| Compound | Symmetry | Case | Method | Remark | Result | measured |
|---|---|---|---|---|---|---|
| SrLaSe2 | P4/mmm | - | r²SCAN | - | volume per atom 29.3 Å^3/atom | - |
| Rb2In3(102) surface | I4/mmm | top layer RbIn2, then Rb2In2 | r²SCAN | - | mean of the two principal surface stresses (tension positive) 0.1 N/m | - |
| Ta9VO25 | I-4 | mobile holes (h⁺) | r2SCAN + spin-orbit coupling | The holes are so heavy that they may hop rather than move in bands, which the calculation assumes | thermopower at 900 K for a doping level of 1e+18 cm⁻³ 828 μV K⁻¹; thermopower at 900 K for a doping level of 1e+19 cm⁻³ 630 μV K⁻¹; thermopower at 900 K for a doping level of 1e+20 cm⁻³ 432 μV K⁻¹; thermopower at 900 K for a doping level of 1e+21 cm⁻³ 237 μV K⁻¹ | - |
| Y2Cu3Au | Fmmm | - | r²SCAN | - | nearest-neighbour spacing d(Cu–Cu) 2.41 Å; nearest-neighbour Cu–Au distance 2.57 Å; nearest-neighbour Y–Cu distance 2.98 Å; nearest-neighbour Y–Au distance 3.06 Å | - |
| Sc3AlO | P6_3/mmc | - | MACE-MPA-0 (machine-learned potential) | - | volume per atom 17.3 Å^3/atom | - |
| La4Zr3O12 | P-1 | - | r²SCAN | - | mh* at 7° from [1−10] 2.0 m_e; mh* at 7° from [110] 34 m_e | - |
| Ca2MgN2 | C2/m | at the lattice parameters of Ca2MnN2 | HSE | - | calculated minimum vertical band gap 0.928 eV | - |
| Sn5BiSb4 | I4/mmm | - | r2SCAN+rVV10 | - | bulk modulus K 59 GPa | - |
| Zr5Ga2Sb2 | Cmce | - | r²SCAN | - | magnitude of the Sb quadrupole coupling constant 86.7 MHz; position of the highest-frequency peak in the antimony NQR spectrum 24.2 MHz | - |
| CaTcF6 | Fm-3m | - | SevenNet-l3i5 (machine-learned potential) | without LO-TO splitting | ω_max(Γ) 639 cm-1 | - |
| Ru3Zn | P4/mmm | - | r²SCAN | - | density of states within about 0.2 eV of the Fermi energy 1.101 states/eV per atom; average band velocity magnitude at EF 3.951 10⁵ m/s | - |
| MgAu5Zn | P4/mmm | - | r²SCAN | - | shear modulus 18.3 GPa; E 52.3 GPa; Poisson's coefficient ν 0.43; theoretical density 14.4 g/cm3; hydrostatic bulk modulus 120 GPa; universal elastic anisotropy (AU) 1.7 | - |
| Zn2(AsO4)(OH) | Pnnm | - | r²SCAN | - | u_rms(As) along a at 298 K 0.075 Å; root-mean-square displacement of arsenic atoms along b at 298 K 0.068 Å; rms displacement of As along c at 298 K 0.076 Å; u_rms(O) along a at 298 K 0.100 Å; root-mean-square displacement of oxygen atoms along b at 298 K 0.099 Å; rms displacement of O along c at 298 K 0.112 Å | - |
| CdSbP | C2 | self-localized hole | r2SCAN+rVV10 | no self-trapped carrier was found | polaron self-trapping energy 0.00 eV | - |
| NbVMnH | C2/m | - | GGA-PBEsol | the magnetic order is undecided | net magnetization 0.00 μ_B/atom | - |
| Li4UF8 | Pnma | - | r2SCAN+U shifted to the HSE06 gap | - | direct optical absorption onset E_onset at 1 μm⁻¹ 4.73 eV; calculated optical absorption onset relative to Eg 1.20 eV; direct optical absorption onset E_onset at 10 μm⁻¹ 7.23 eV; direct contribution to the absorption coefficient at 589 nm 0.00 per μm; ideal solar conversion efficiency of a 0.5 micron thick PV cell without phonon-assisted absorption 0.2 % | - |
| Mn3(SeO3)4 | P-1 | - | r2SCAN+U+rVV10 shifted to the HSE06 gap | - | calculated optical absorption onset relative to Eg 0.16 eV; direct optical absorption onset E_onset at 10 μm⁻¹ 2.72 eV; direct contribution to the absorption coefficient at 589 nm 1.4 per μm; ideal solar conversion efficiency of a 0.5 micron thick PV cell without phonon-assisted absorption 19.0 % | - |
| NiPtAg2 | P4mm | - | r²SCAN | - | number of 3d electrons per nickel atom in filled states 8.8; centre of gravity of the occupied Ni 3d states with respect to the Fermi energy -1.88 eV; number of 5d electrons per platinum atom in filled states 9.1; centre of gravity of the occupied Pt 5d states with respect to the Fermi energy -3.25 eV; number of 4d electrons per silver atom in filled states 9.9; centre of gravity of the occupied Ag 4d states with respect to the Fermi energy -4.73 eV | - |
| MnPd | P4/mmm | (001) in-plane biaxial strain of +1% | GGA-PBEsol | not the ground state | lattice parameter a 2.939 Å; theoretical density 9.268 g/cm3; mean NN distance 2.668 Å; minimum distance from Pd to its nearest neighbors 2.668 Å; largest Pd–ligand distance in the first coordination shell 2.939 Å; lattice strain perpendicular to the (001) planes -1.548 % | unstrained MnPd (P4/mmm): a = 2.877, c = 3.585 Å (diffraction) |
| Zn0.875Cd0.125S/Hg0.125Zn0.875S on Hg0.125Zn0.875S(001) | - | - | HSE06 + spin-orbit coupling | - | barrier height for electrons going from the first layer to the second layer -0.246 eV; barrier height for holes going from the first layer to the second layer -0.113 eV; calculated bandgap of the first layer 3.128 eV; calculated bandgap of the second layer 2.769 eV | - |
| TlW2MoO8 | P-3m1 | - | r2SCAN+U | - | conduction-band effective mass 1.80 m_e | - |
| Ag2GaBS4 | I-4 | - | r²SCAN | signs depend on the cell's orientation | piezoelectric constant d14 20.6 pC/N; piezoelectric constant d15 -1.9 pC/N; piezoelectric constant d31 -2.9 pC/N; piezoelectric constant d36 0.6 pC/N | - |
| Ga7P2As3Sb2 | R3m | - | r²SCAN | without LO-TO splitting | ω_max(Γ) 362 cm-1 | - |
| CdBrF | P21/m | - | r2SCAN+rVV10 | - | nearest-neighbour Cd–F distance 2.22 Å; nearest-neighbour Cd–Br distance 2.72 Å | - |
| CoNi2 | Immm | - | GGA-PBEsol | - | current-weighted MFP at 300 K 74 nm; spin polarisation of the current towards the majority spin 88 % | - |
| CoSb2-type rhodium diphosphide | - | nitrogen substituting for phosphorus (N_P), Wyckoff site 4e at 0.17, 0.12, 0.81, growth conditions giving the lowest defect formation energy | r2SCAN with HSE06 band edges | - | defect formation enthalpy with the Fermi energy at midgap 2.69 eV | - |
| HfMn6GaGe5 | P6mm | - | r²SCAN | - | bulk modulus K 144 GPa | - |
| amorphous Zn30.7Zr8.4In5.3O55.6 | - | - | r²SCAN | a learned potential made the glass | static dielectric constant 16.7 | - |
| KSr2SmS4 | Cmmm | - | r²SCAN | - | theoretical density 3.76 g/cm3; decomposition energy ΔEd (compound minus competing phases) 3 meV/atom | - |
| CoNi3Pt | P2_1/m | - | r²SCAN | - | 44 component of the elastic stiffness tensor in Voigt notation 48.0 GPa; 55 component of the elastic stiffness tensor in Voigt notation 65.6 GPa; 66 component of the elastic stiffness tensor in Voigt notation 61.2 GPa; 15 component of the elastic stiffness tensor in Voigt notation -38.1 GPa; 25 component of the elastic stiffness tensor in Voigt notation 9.6 GPa; 35 component of the elastic stiffness tensor in Voigt notation 9.5 GPa | - |
| TiW3(PO4)6 | P1 | - | r2SCAN+U | - | 44 component of the elastic stiffness tensor in Voigt notation 58.5 GPa; 55 component of the elastic stiffness tensor in Voigt notation 55.9 GPa; 66 component of the elastic stiffness tensor in Voigt notation 47.6 GPa; 14 component of the elastic stiffness tensor in Voigt notation -21.1 GPa; 15 component of the elastic stiffness tensor in Voigt notation -15.3 GPa; 16 component of the elastic stiffness tensor in Voigt notation -6.1 GPa | - |
| CuFe5(PO4)6 | R3 | - | HSE | - | calculated energy gap 2.12 eV | - |